First-principles data

r2SCAN+rVV10 run on BaScBi (I4/mmm) finished: energy above hull = 53 meV/atom, cohesive energy = 3.83 eV/atom, states at Fermi level = 0.62 per eV per atom, unenhanced Sommerfeld coefficient = 4.38 mJ/(mol K²), density = 6.34 g/cm³, formation energy with spin-orbit coupling = -0.813 eV/atom
r2SCAN run on Ca1 Ir1 O6 Pd1 (P-31c) finished: isochoric heat capacity (50 K) = 23.4 J/(mol K), isochoric heat capacity (100 K) = 63.9 J/(mol K), isochoric heat capacity (200 K) = 128.7 J/(mol K), isochoric heat capacity (298 K) = 166.5 J/(mol K), isochoric heat capacity (600 K) = 207.0 J/(mol K), isochoric heat capacity (1000 K) = 217.8 J/(mol K)
r2SCAN run on Bi1 Mg1 P1 Sn1 (I2_12_12_1) finished: lowest optical phonon at the zone centre (negative if imaginary) = 54.89 cm⁻¹, mean linear thermal expansion coefficient at 300 K = 4.449 10⁻⁶/K, mean Grüneisen parameter at 300 K = 0.467, heat capacity at constant pressure at 300 K = 93.12 J/(mol K), entropy at 298.15 K = 148.76 J/(mol K)
r2SCAN run on Ag4Bi2O5 (Pnna) finished: vibrational entropy (50 K) = 67 J/(mol K), vibrational entropy (100 K) = 153 J/(mol K), vibrational entropy (200 K) = 279 J/(mol K), vibrational entropy (298 K) = 370 J/(mol K), vibrational entropy (600 K) = 548 J/(mol K), vibrational entropy (1000 K) = 684 J/(mol K)
r2SCAN run on Bi1 In2 Ir1 O8 (Cmmm) finished: vibrational entropy (50 K) = 18 J/(mol K), vibrational entropy (100 K) = 65 J/(mol K), vibrational entropy (200 K) = 163 J/(mol K), vibrational entropy (298 K) = 246 J/(mol K), vibrational entropy (600 K) = 426 J/(mol K), vibrational entropy (1000 K) = 572 J/(mol K)
r2SCAN run on F4 Zr1 (P2_1/c) finished: density at 300 K = 4.57 g/cm³, static bulk modulus = 97 GPa, bulk modulus at 0 K = 97 GPa, bulk modulus at 300 K = 97 GPa, heat capacity at constant pressure at 300 K = 103.5 J/(mol K), specific heat at 300 K = 0.619 J/(g K); vs lab value: F4 Zr1 (C2/c): heat capacity 103.7 J/(mol K) (298.15 K, evaluated compilation); F4 Zr1 (monoclinic, C2/c): density 4.6 g/cm³ (single crystal)
r2SCAN run on Li2BeH4 (P21/c) finished: vibrational entropy (50 K) = 2.8 J/(mol K), vibrational entropy (100 K) = 14.0 J/(mol K), vibrational entropy (200 K) = 44.1 J/(mol K), vibrational entropy (298 K) = 73.5 J/(mol K), vibrational entropy (600 K) = 147.7 J/(mol K), vibrational entropy (1000 K) = 219.8 J/(mol K)
r2SCAN run on Cu7In3 in which Zn and Pb respectively replace 8 of 28 Cu and 4 of 12 In atoms (remark: it fails the test of stability) finished: volume change on forming from the elements = -6.01 %, heat of formation = 0.0389 eV/atom, energy above competing phases = 0.0996 eV/atom
r2SCAN run on Au4InGa2 (R-3m) finished: energy above hull = 71 meV/atom, cohesive energy = 3.25 eV/atom, states at Fermi level = 0.33 per eV per atom, unenhanced Sommerfeld coefficient = 5.46 mJ/(mol K²), density = 12.1 g/cm³, formation energy with spin-orbit coupling = -0.150 eV/atom
r2SCAN+rVV10 run on CaBi2 (Cmcm) finished: energy above hull = 0.0 meV/atom, cohesive energy = 3.08 eV/atom, states at Fermi level = 0.29 per eV per atom, unenhanced Sommerfeld coefficient = 2.04 mJ/(mol K²), density = 8.30 g/cm³, formation energy with spin-orbit coupling = -0.634 eV/atom; vs lab value: Sommerfeld coefficient 4.11 mJ/(mol K²) (after taking off 0.5 for impurity phases, from 0.9 to 1.8 K, from the heat capacity, on a single crystal)
r2SCAN+rVV10 run on Br1 C1 Cl1 Hf2 (P3m1) finished: energy above hull = 3 meV/atom, cohesive energy = 6.33 eV/atom, states at Fermi level = 0.21 per eV per atom, unenhanced Sommerfeld coefficient = 2.45 mJ/(mol K²), density = 8.67 g/cm³, formation energy with spin-orbit coupling = -1.553 eV/atom
r2SCAN run on C1 Ru3 Th1 (Pm-3m) finished: energy above hull = 0.0 meV/atom, cohesive energy = 6.79 eV/atom, states at Fermi level = 0.38 per eV per atom, unenhanced Sommerfeld coefficient = 4.45 mJ/(mol K²), density = 12.18 g/cm³, formation energy with spin-orbit coupling = -0.310 eV/atom